DFT results

## zircon (ZrSiO4), O 1s core level, reference: IrO2, in space group 136
DFT (r2SCAN) results
core-level binding energy referenced to the VBM: 528.53 eV
core-electron binding energy shift (ΔCEBE): -1.47 eV
initial-state contribution to the binding energy shift: -3.67 eV
screening contribution to the core-level shift: 2.20 eV

## barium disilicide (BaSi2) in No. 212
vdW-DF-C09 results
remark: without LO-TO splitting
highest-frequency Γ mode without LO–TO splitting: 378 cm⁻¹
experiment: BaSi2 (orthorhombic, Pnma): highest zone-centre phonon 486 cm⁻¹ (film, Raman microscopy)